CdTiO3 (Pna21) | HSE06 | calculated least direct gap 3.98 eV | calculated band gap with spin-orbit coupling 3.98 eV [lab value: CdTiO3 (Pnma): band gap = 2.8 eV (powder, diffuse reflectance)]
La2PaPuN6 (#14) | r2SCAN | calculated least direct gap 1.03 eV | calculated band gap with spin-orbit coupling 0.61 eV
CaFe2O4-type calcium gallate | HSE06 | calculated least direct gap 5.18 eV | calculated band gap with spin-orbit coupling 5.08 eV
BaYAuS3 (Cmcm) | HSE06 | calculated least direct gap 2.65 eV | calculated band gap with spin-orbit coupling 2.46 eV | calculated least direct gap with spin-orbit coupling 2.61 eV